When hcp elemental cadmium is calculated with GGA-PBE, the V/N is 22.4 Å³ per atom. In the lab, it shows a volume of 21.59 Å³/atom (diffraction). We ran PET-MAD-S 1.6 (machine-learned potential) on BaCa₂Sb₂ (P3̄m1, No. 164) and found that its elastic stiffness c44 is 24.86 GPa, its Voigt-Reuss-Hill Poisson ratio ν_VRH is 0.242, its isotropic aggregate VP is 3.783 km s⁻¹, its polycrystalline shear wave velocity is 2.205 km s⁻¹ and its elastic Debye temperature θD is 214.7 K. When Tl₂PdSe₂ (Pbam, No. 55) is calculated with r2SCAN+rVV10, the elastic shear modulus is 11 GPa and the Young's modulus is 31 GPa. When Na₈PdBi₇Sb₂ (Pm, No. 6) (wavelength: 633, thickness: 10) is calculated with r2SCAN, from the optical spectrum, the conduction-electron plasma energy is 5.95 eV.